The first ionisation energy of the copper atom is 745 kJ/mol. Tables give the first ionisation energy of barium as 503 kJ/mol.